Calculated properties

Task: estimate the r2SCAN result for orthorhombic Zr3B4 [Immm].
Answer: density 6.20 g/cm³, cohesive energy 6.85 eV/atom and states at Fermi level 0.41 per eV per atom

Task: estimate the OFR2 result for W substituting for Si (site 1 of 3) in HP2-SiS2 [P21/c] (1 in 12) (remark: doubtful: it includes the strain energy of another functional's geometry).
Answer: substitution energy 2.22 eV

Task: estimate the r2SCAN result for TmFe4Al8 [I4/mmm].
Answer: elastic constant (C11) 287 GPa, elastic constant (C12) 38.1 GPa, elastic constant (C13) 43.2 GPa, elastic constant (C33) 270 GPa, elastic constant (C44) 72.8 GPa and elastic constant (C66) 79.2 GPa

Task: estimate the r2SCAN with HSE06 band edges result for Ti incorporated on the Al sublattice (Ti_Al) in orthorhombic Al4BaO7 [Pmn21] (site 4b at 0.12 0.68 0.48, in the growth that favours it most).
Answer: formation energy with Fermi level at valence band top (charge +1) -3.49 eV and formation energy with Fermi level at valence band top (charge -1) 7.33 eV

Q: What does r2SCAN give for monoclinic NbHoO4 [C2/c]?
A: The isochoric specific heat at 298 K is 0.352 J/(g K).

Q: What does r2SCAN give for orthorhombic GaCa2Ge3 [Fmmm]?
A: The interband ε2 (3 eV) is 10 and the interband ε2 (5 eV) is 6.9.

Q: What does r2SCAN give for Ba3TiIr2O9 [P63/mmc]?
A: The formation energy is -2.38 eV per atom.

Q: What does r2SCAN give for hexagonal Sn2Ni4YCa [P-6m2]?
A: The permittivity at 633 nm (ε1) is -2.8 and the permittivity at 633 nm (ε2) is 11.

Q: What does r2SCAN+rVV10 give for RbYbI3 [Pnma]?
A: The field gradient Vzz (Rb) is -1.02 ×10²¹ V/m², the field gradient's asymmetry (Rb) is 0.69, the quadrupole coupling size (Rb) is 3.31 MHz, the highest NQR line (Rb) is 1.78 MHz, the field gradient Vzz (Yb) is -4.27 ×10²¹ V/m² and the field gradient's asymmetry (Yb) is 0.90.

Task: estimate the r2SCAN result for orthorhombic Mo5V [Cmmm].
Answer: lowest optical phonon at the zone centre (negative if imaginary) 173.0 cm⁻¹

Q: What does r2SCAN give for monoclinic GaRb2CsO3 [C2/m]?
A: The hole mass (at 12° from [101]) is 7.8 m_e, the hole mass (at 16° from [10−1]) is 12 m_e and the hole mass (along b) is 22 m_e.

Task: estimate the HSE06 result for cubic Mo4HfSc [F-43m] (at 2.5 GPa).
Answer: lowest optical phonon at the zone centre (negative if imaginary) 145.8 cm⁻¹

Task: estimate the r2SCAN result for orthorhombic ZnIrRuY2 [Imm2].
Answer: states at Fermi level with spin-orbit coupling 0.61 per eV per atom and cohesive energy with spin-orbit coupling 5.03 eV/atom

Q: What does WC give for cubic AlY3O [Pm-3m]?
A: The density of states within about 0.4 eV of the Fermi level is 0.598 states/eV per atom.

Q: What does r2SCAN give for HfZrC [C2/m]?
A: The unscreened plasma energy of free electrons is 3.45 eV, the least unscreened plasma energy over polarisations is 2.48 eV, the lowest plasmon is 16.70 eV, the sunlight absorbed by an opaque piece is 53 %, the daylight through a 10 nm film is 44 % and the width of hyperbolic range is 0.00 eV.

Task: estimate the PET-OMat-S (machine-learned potential) result for monoclinic Au9Pt2Ni [C2/m].
Answer: bulk modulus 154 GPa

Q: What does r2SCAN with HSE06 band edges give for O on As's site in CdSiAsP [I212121]?
A: The transition level above valence band (+1/-1) is 1.06 eV and the transition level below conduction band (+1/-1) is 0.79 eV.

Task: estimate the PBEsol result for TiGeSi [P4/mmm].
Answer: resistivity times mean free path, ρλ (along c) 9.302 10⁻¹⁶ Ω m²

Q: What does r2SCAN give for hexagonal SnMnZr [P63/mmc]?
A: The formation energy is -0.39 eV per atom.

Task: estimate the r2SCAN+rVV10 result for C15H12S8 [P21/c].
Answer: electron mass (at 14° from [101]) 12 m_e and electron mass (along b) 19 m_e

Q: What does r2SCAN+rVV10 give for monoclinic La4P2SeBr [P2/m]?
A: The formation energy is -1.99 eV per atom.

As measured, CdB2F8 (Pbca) has a volume of 12.00 Å³/atom (293 K, diffraction).
Q: What does r2SCAN give for monoclinic CdB2F8 [C2/c]?
A: The volume is 12.6 Å³ per atom.

Task: estimate the r2SCAN result for monoclinic Ta2TiTe4 [C2/m].
Answer: electrons per atom (filled shells, Te 5p) 4.3 and band centre from the Fermi level (filled shells, Te 5p) -3.68 eV

Q: What does r2SCAN give for monoclinic Na2K4TeO6 [P21/c]?
A: The electron Frohlich coupling is 3.04, the electron polaron binding is 139 meV, the electron polaron mass is 0.87 m_e and the mean longitudinal polar phonon is 44 meV.

Task: estimate the r2SCAN result for tetragonal CuMoNb2 [P4/mmm].
Answer: formation energy 0.01 eV per atom

Task: estimate the r2SCAN result for Pt2Ag2Au5 [P-1].
Answer: states at the Fermi level 0.35 per eV per atom

Task: estimate the r2SCAN result for Fr2NiF6 [Fm-3m].
Answer: mean electron effective mass 5.57 electron masses

Task: estimate the Eliashberg theory (on r2SCAN's linear response, with PBEsol's spin-orbit correction) result for trigonal Mo4W2Nb3 [P-3m1].
Answer: Sommerfeld coefficient γ in r2SCAN, with any correction for spin-orbit coupling 11.75 mJ/(mol K²), superconducting temperature by anisotropic Eliashberg theory in r2SCAN, with any correction for spin-orbit coupling 0.0 K, electron-phonon coupling λ 0.24, superconducting temperature by isotropic Eliashberg theory 0.0 K, product of λ and the phonons' mean square energy in r2SCAN, with any correction for spin-orbit coupling 134 meV² and logarithmic mean energy of the phonons that couple in r2SCAN, with any correction for spin-orbit coupling 21.4 meV

Task: estimate the r2SCAN+rVV10 result for triclinic C12H10Cl2N6O8 [P-1].
Answer: electrons per atom (filled shells, N 2p) 3.2, band centre from the valence band top (filled shells, N 2p) -5.54 eV, electrons per atom (filled shells, Cl 3p) 1.4 and band centre from the valence band top (filled shells, Cl 3p) -7.99 eV

Task: estimate the r2SCAN result for tetragonal RhCuCaF6 [P42nm].
Answer: mean Bader charge (Ca) 1.69 e, mean Bader charge (Cu) 1.04 e, mean Bader charge (Rh) 1.55 e and mean Bader charge (F) -0.71 e

Task: estimate the r2SCAN result for Cl migration by the interstitial mechanism in CdTe [F-43m] (zinc-blende, charge -1).
Answer: migration barrier (in all three dimensions) 0.83 eV

Task: estimate the r2SCAN result for orthorhombic GaZn5 [Cmmm].
Answer: formation energy 0.05 eV per atom